Q: What does r²SCAN+rVV10 give for Cs2MnHfSe4 (Fddd)?
A: The computed band gap is 1.8 eV.

Task: estimate the r²SCAN result for MgMnC2O6 (R-3) ((10-10) biaxial strain, ε = -1%).
Answer: lowest optical phonon at the zone centre (negative if imaginary) 176.9 cm⁻¹

Task: estimate the r²SCAN result for WZ gallium arsenide.
Answer: electron mass (in the ab plane) 0.068 m_e and electron mass (along c) 0.059 m_e
Measurements on GaAs (zinc blende, F-43m) find an electron mass of 0.067 m_e (literature value).

Q: What does r²SCAN+rVV10 give for CeSbTe (P4/nmm)?
A: The bulk modulus is 59 GPa.

Q: What does r²SCAN give for Ca2CoRhSn4 (Amm2)?
A: The states at Fermi level with spin-orbit coupling is 0.42 per eV per atom.

Q: What does r²SCAN give for Sr6Ag2Au (P2_1/c)?
A: The mean Bader basin volume (Sr) is 31.4 Å³, the mean Bader basin volume (Ag) is 60.3 Å³ and the mean Bader basin volume (Au) is 50.8 Å³.

Q: What does r²SCAN give for Ca3PtGe3 (C2/m)?
A: The unscreened plasma energy of free electrons is 3.03 eV, the least unscreened plasma energy over polarisations is 1.97 eV, the lowest plasmon is 13.75 eV, the sunlight absorbed by an opaque piece is 55 %, the daylight through a 10 nm film is 32 % and the width of hyperbolic range is 0.00 eV.

Q: What does r²SCAN with spin–orbit coupling give for electrons in the conduction band of Al2AsP (P-4m2)?
A: The Seebeck coefficient at 900 K (doping 1e+18 per cm³) is -517 μV/K, the Seebeck coefficient at 900 K (doping 1e+19 per cm³) is -324 μV/K and the Seebeck coefficient at 900 K (doping 1e+20 per cm³) is -163 μV/K.

Q: What does r²SCAN+rVV10 give for BiAtCl2 (C2/m)?
A: The exfoliation energy is 11.4 meV/Å², the exfoliation energy is 64 meV/atom and the layer ionisation energy is 6.86 eV.

Task: estimate the r²SCAN result for W5Ge3 (I4/mcm).
Answer: highest phonon frequency 317 cm-1, mean phonon frequency 157 cm-1, Debye temperature of the mean phonon frequency 302 K, widest phonon gap 0 cm-1, zero point energy 29.2 meV/atom and isochoric specific heat at 298 K 0.166 J/(g K)

Q: What does r²SCAN shifted to the HSE06 gap give for Cu2CdSiSe3S (Cm)?
A: The refractive index at long wavelengths is 2.68, the electronic permittivity is 7.18, the refractive index at 589 nm is 2.94, the birefringence at long wavelengths is 0.068, the birefringence at 589 nm is 0.113 and the onset of direct absorption at 1 per μm is 1.73 eV.

Q: What does r²SCAN+rVV10 with HSE06 band edges give for MgMoN2(10-10) on top of AlInN2(100) [wurtzite (11-20)]?
A: The valence offset (film less substrate) is 1.78 eV and the conduction offset (film less substrate) is 0.55 eV.

Q: What does r²SCAN give for La2IrPdGe4 (Amm2)?
A: The elastic constant (C11) is 158 GPa, the elastic constant (C12) is 71.1 GPa, the elastic constant (C13) is 95.2 GPa, the elastic constant (C22) is 148 GPa, the elastic constant (C23) is 69.2 GPa and the elastic constant (C33) is 172 GPa.

Q: What does r²SCAN give for Rh4GaSi3 (R3)?
A: The energy of formation is -0.8 eV/atom.

Q: What does r²SCAN give for PtCuSi (Pnma)?
A: The interband ε2 (3 eV) is 11 and the interband ε2 (5 eV) is 8.9.

Q: What does r²SCAN with spin–orbit coupling give for SrZnSbF (P4/nmm) (remark: The undoped crystal's own electrons and holes change the coefficient by 10 μV/K or more up to 10¹⁹ per cm³ at 300 K, up to 10²⁰ at 600 K and up to 10²⁰ at 900 K, and the second set's often at heavier doping and lower temperature too. Those values, of which some even have their sign reversed, hang on the gap, and on giving electrons and holes the same relaxation time. r2SCAN usually makes a gap too narrow. HSE06 gives these bands a gap of 0.35 eV)?
A: The undoped Seebeck coefficient (a, 300 K) is -45 μV/K, the undoped Seebeck coefficient (a, 600 K) is -33 μV/K, the undoped Seebeck coefficient (a, 900 K) is -17 μV/K, the undoped Seebeck coefficient (c, 300 K) is -109 μV/K, the undoped Seebeck coefficient (c, 600 K) is -82 μV/K and the undoped Seebeck coefficient (c, 900 K) is -58 μV/K.

Q: What does TM give for BaCa4Te5 (C2/m) ((001) biaxial strain, ε = -3%)?
A: The computed band gap is 1.2 eV.

Q: What does HSE06 give for MgCd4S3Te2 (I-4m2)?
A: The computed band gap is 1.8 eV.

Q: What does r²SCAN give for BaSrSn2N4 (I-4) (uniaxial [110] strain of +0.5%)?
A: The energy relative to the unstrained cell is 0.059 meV/atom and the uniaxial stress, positive in tension is 0.220 GPa.

Q: What does r²SCAN+rVV10 give for KHgTlTe (F-43m)?
A: The volume is 33 Å³/atom.

Task: estimate the r²SCAN+rVV10 result for TlAcS2 (R-3m).
Answer: energy of formation -1.7 eV/atom

Task: estimate the r²SCAN result for Rh3PtSi2 (Pmc2_1).
Answer: states at the Fermi level per eV per atom of its element (Rh 4d) 0.81, states at the Fermi level per eV per atom of its element (Pt 5d) 0.43 and states at the Fermi level per eV per atom of its element (Si 3p) 0.22

Task: estimate the r²SCAN+rVV10 shifted to the HSE06 gap result for C20H24N4O6 (P-1).
Answer: onset of direct absorption at 1 per μm 4.63 eV, computed onset above band gap 0.27 eV, onset of direct absorption at 10 per μm 4.87 eV, direct absorption at 589 nm 0.00 per μm and efficiency of an ideal solar cell 0.5 μm thick by direct absorption 0.0 %

Q: What does r²SCAN give for the (211) surface of Nb6AlSb (Pm-3)?
A: The work function is 3.8 eV.